Computed values

MnWO4 (P2/c) by r2SCAN+U → volume 12 Å³/atom; vs experimental value: volume 11.53 Å³/atom (diffraction)
triclinic RbK2PuI8 (P-1) by r2SCAN+U → quadrupole coupling size (K) 0.726 MHz, highest NQR line (K) 0.405 MHz